Table 5. Ionization potential of some elements
Element	IE (kJ/mol)
rhenium (Re)	756
osmium (Os)	814
iridium (Ir)	865
platinum (Pt)	864
gold (Au)	890
mercury (Hg)	1007
thallium (Tl)	589
lead (Pb)	716
bismuth (Bi)	703
polonium (Po)	812